Simulation summary

Crystal, Symmetry, Case, Functional, Remark, Result, measured
ScSbTe3, Pnma, interstitial Te, DD-RSH-CAM, further charges may be stable, (0/−2) defect level above the top of the valence band 0.89 eV; (0/−2) defect level below the bottom of the conduction band 0.27 eV, -
Zn₂Co₂La, I4/mmm, keeping the LaPt₂Zn₂ lattice, r2SCAN, -, avg. NN distance rNN 2.629 Å; average of the 5 shortest interatomic distances from the Co site 2.633 Å, -
lithium hexafluorohafnate (Li₂HfF₆), P3̄1m, -, r2SCAN, -, mean vibrational wavenumber of the Li sublattice 355 1/cm; mean vibrational wavenumber of the Hf sublattice 157 1/cm; mean vibrational wavenumber of the F sublattice 301 1/cm, -
InCo₄Hf, F4̄3m, -, r2SCAN, -, magnitude of the Hf spin magnetic moment with spin-orbit coupling 0.32 Bohr magnetons; magnitude of the Co spin magnetic moment with spin-orbit coupling 1.82 Bohr magnetons; net spin moment with SOC 6.38 μB per formula unit, -
Ca₈P₅Br, I4̄, -, r2SCAN, -, modulus of rigidity (G) 30.4 GPa; modulus of elasticity 75.1 GPa; Poisson coefficient 0.24; mass per unit volume 2.72 g/cc; K 47.6 GPa; universal anisotropy factor AU 0.31, -
MnPd2Ag, P4/mmm, -, r2SCAN, -, Vzz(Mn) -1.11 ×10²¹ V/m²; EFG asymmetry parameter η at the Mn site 0.00; magnitude of CQ(Mn) 8.89 MHz; highest zero-field quadrupole resonance frequency of the Mn nuclei 2.67 MHz; Vzz(Pd) -4.66 ×10²¹ V/m²; EFG asymmetry parameter η at the Pd site 0.55, -
AlSb, Pm-3n, -, r2SCAN+rVV10, -, modulus of rigidity (G) 18 GPa; modulus of elasticity 46 GPa, "AlSb (F-43m): shear modulus 31.9 GPa; AlSb (zincblende, F-43m): Young's modulus 79.4 GPa (isotropic polycrystal average)"
ScGeNO2, Imma, -, HSE06, -, atomic volume 9.9 Å³ per atom, -
AgCu₆Pd, P4/mmm, -, r2SCAN, -, Fermi-level density of states 0.24 per eV per atom, -
Cr₀.₂₅Zr₀.₇₅B₂, P6/mmm, disordered solid solution, r2SCAN, -, mean absolute spin magnetic moment within Cr atomic spheres 2.42 Bohr magnetons, -
BiScCa, P4/nmm, -, r2SCAN+rVV10, -, average net Bader charge per Ca atom 1.34 e; average net Bader charge per Sc atom 0.81 e; average net Bader charge per Bi atom -2.14 e, -
Zn₄CdSe₅, I4̄m2, "F-for-Se substitution (FSe), Wyckoff 2c, x = 0, y = 0.5, z = 0.25, in the chemical potential limit that most favors the defect", r2SCAN with HSE06 band edges, -, energy of defect formation with the Fermi level at the gap centre 1.00 eV, -